Computed values

PbSc₂(SeO₃)₄ [No. 1]
functional: DFT-r2SCAN
distance between the nearest selenium and oxygen atoms: 1.68 Å
distance between the nearest scandium and oxygen atoms: 2.05 Å
distance between the nearest lead and oxygen atoms: 2.52 Å

SrZn [No. 166]
functional: DFT-HSE06
electronic DOS in a window of about ±0.2 eV centered on the Fermi energy: 0.723 states/eV per atom
average band velocity magnitude at E_F: 4.740 10⁵ m/s

Co₃AlSi₅ [No. 44]
functional: DFT-r2SCAN
formation energy: -0.38 eV/atom

ScZr₄N [No. 15]
functional: DFT-r2SCAN
C44: 71.6 GPa
C55: 57.0 GPa
C66: 52.8 GPa
C15: -1.8 GPa
C25: 3.9 GPa
C35: -6.6 GPa

TiZr2S3Se3 [P3m1]
functional: rVV10
remark: doubtful: the gap is so narrow that the bands may be inverted
average electron effective mass: 0.89 m0

MgTiCu4In2 [P4/mmm], Pt substituting for Cu, 1 in 16
functional: DFT (LDA)
remark: doubtful: it includes the strain energy of another functional's geometry
energy of substitution: -1.33 eV

CuAl2O4 [Fd-3m]
functional: revPBE
cell volume per atom: 9.9 Å³ per atom
experimental value: volume = 9.40 Å³/atom (diffraction)

GaGeAsSe [P3m1]
functional: r²SCAN+rVV10 and r²SCAN
largest squared electromechanical coupling factor for thickness-shear vibration: 0.2 %
largest thin-film piezoelectric coefficient e_31,f: 0.14 C/m2
energy harvesting figure of merit in the optimum orientation: 0.25 GPa

beta-Ga₂O₃, chlorine–nitrogen complex (Cl_O–N_O)
functional: DFT-r2SCAN
remark: Cl_O–N_O(+4) may not be converged
trap level E_t − E_v (+2/+4): -0.55 eV

SrGaNbO5 [C2/c]
functional: DFT-r2SCAN
remark: has imaginary modes
optical permittivity ε_opt: 4.17
index of refraction: 2.04
birefringence Δn: 0.092
reflectance in the transparent region below the gap: 0.117
α_el: 13.4 Å³ per formula unit
maximum polar LO phonon wavenumber: 801 cm⁻¹

ordered Hg₀.₇₅Zn₀.₂₅Se [No. 121]
functional: Stillinger-Weber (force field)
softest optical mode frequency at q = 0 (negative if unstable): 67.67 cm⁻¹

SrIr₂P₂(202̄1) surface [No. 154]
functional: DFT-r2SCAN
remark: may be polar
E_surf: 1.27 J/m²

Na₂N₂C₂SO [No. 6]
functional: r²SCAN+D3(BJ)
softest optical mode frequency at q = 0 (negative if unstable): 51.98 cm⁻¹
direction-averaged optical dielectric constant: 2.476
direction-averaged n(0): 1.573

Hf₂Ir₂Co₂InGa [No. 115], neutral cobalt-on-gallium antisite (Co_Ga), simulation box of 32 atoms
functional: DFT-PBEsol
electronic DOS in a window of about ±0.4 eV centered on the Fermi energy: 0.568 states/eV per atom
spin polarization near E_F: 1.53 %
net spin magnetic moment per cell: 9.917 μ_B
maximum atom-resolved spin moment: 1.794 μ_B

Pd₃Au₂Sn₈ [No. 65]
functional: DFT-r2SCAN
width of the photon-energy range with hyperbolic dispersion: 0.00 eV
average imaginary part of the interband relative permittivity (800–2500 nm): 63

BaBiVO₅ [No. 2], holes
functional: r²SCAN+SOC
Seebeck coefficient α for a doping density of 1e+18/cm³ at 900 K: 748 uV/K
Seebeck coefficient α for a doping density of 1e+19/cm³ at 900 K: 550 uV/K
Seebeck coefficient α for a doping density of 1e+20/cm³ at 900 K: 352 uV/K
Seebeck coefficient α for a doping density of 1e+21/cm³ at 900 K: 153 uV/K